Simulation summary

r2SCAN+rVV10 gives C22H22CoN4O6 [P-1] an elastic constant C$_{11}$ of 23.5 GPa, an elastic constant C$_{12}$ of 10.2 GPa, an elastic constant C$_{13}$ of 16.8 GPa, an elastic constant C$_{22}$ of 24.5 GPa, an elastic constant C$_{23}$ of 13.1 GPa and an elastic constant C$_{33}$ of 43.2 GPa.
r2SCAN predicts that TaV$_{4}$Al$_{3}$ [#47] has a magnetization M of 0.00 μB/atom.
r2SCAN predicts that sodium tetratitanate [#12] has a computed band gap of 3.56 eV.
r2SCAN+rVV10 gives C$_{8}$H$_{18}$N$_{2}$NiS$_{2}$ [#7] an occupation n_2p per C atom of 2.9, a C 2p-band center vs. VBM (occupied states) of -6.62 eV, an occupation n_3p per S atom of 4.5 and a S 3p-band center vs. VBM (occupied states) of -2.53 eV.
r2SCAN gives O on As's site next to a vacancy of Al in zinc-blende AlAs [F-43m] (remark: v_Al can rearrange into a lower defect) an E$_{b}$ (isolated defects minus complex) for O$_{As}^{•}$ + V$_{Al}^{×}$ → (O$_{As}$–V$_{Al}$)$^{•}$ of 1.33 eV, an E$_{b}$ (isolated defects minus complex) for O$_{As}^{•}$ + V$_{Al}$′ → (O$_{As}$–V$_{Al}$)$^{×}$ of 2.01 eV, an E$_{b}$ (isolated defects minus complex) for O$_{As}^{•}$ + V$_{Al}$′′ → (O$_{As}$–V$_{Al}$)′ of 2.32 eV and an E$_{b}$ (isolated defects minus complex) for O$_{As}^{•}$ + V$_{Al}$′′′ → (O$_{As}$–V$_{Al}$)′′ of 2.63 eV.
r2SCAN+U shifted to the HSE06 gap predicts that Ba$_{2}$NbMoO$_{6}$ [#225] has a long-wavelength index of refraction of 2.47, an ε$_{∞}$ of 6.09, a refractive index at 589 nm of 2.91, a direct absorption edge (α = 1 μm⁻¹) of 2.42 eV, a computed absorption onset energy minus bandgap of 1.24 eV and a direct absorption edge (α = 10 μm⁻¹) of 2.52 eV.
r2SCAN predicts that a (101)-oriented GdLu$_{3}$O$_{6}$ surface [#73] has an E$_{surf}$ of 1.38 J/m^2.
r2SCAN predicts that InIr2O6 [P21/m] has a ΔE$_{f}$ of -1.06 eV per atom.
r2SCAN predicts that Hf$_{2}$NiAl$_{3}$ [#166] has a calculated density of 8.53 g/cm^3, a decomposition energy ΔE$_{d}$ (compound minus competing phases) of 11 meV atom⁻¹, a cohesive energy of 5.28 eV per atom and a DOS at E$_{F}$ of 0.32 per eV per atom.
r2SCAN+U gives Mn$_{7}$SiO$_{12}$ [#142] an E$_{hull}$ of 0.0 meV atom⁻¹ and a calculated density of 4.77 g/cm^3. Experiment gives it a density of 4.8 g/cm³ (braunite).
HSE06 predicts that NaLiZn2F8 [C2/m] has a largest unsigned sphere-projected magnetic moment among zinc sites of 0.31 μB and a largest unsigned sphere-projected magnetic moment among fluorine sites of 0.18 μB.
RPBE predicts that Zn2Te3O8 [C2/c] (remark: it relaxed far from the starting structure) has a ΔE$_{f}$ of -1.02 eV per atom. Measurements on Zn2Te3O8 (C2/c) find a formation enthalpy of -1722 kJ/mol (powder, 298.15 K, acid-solution calorimetry in 5 N HCl).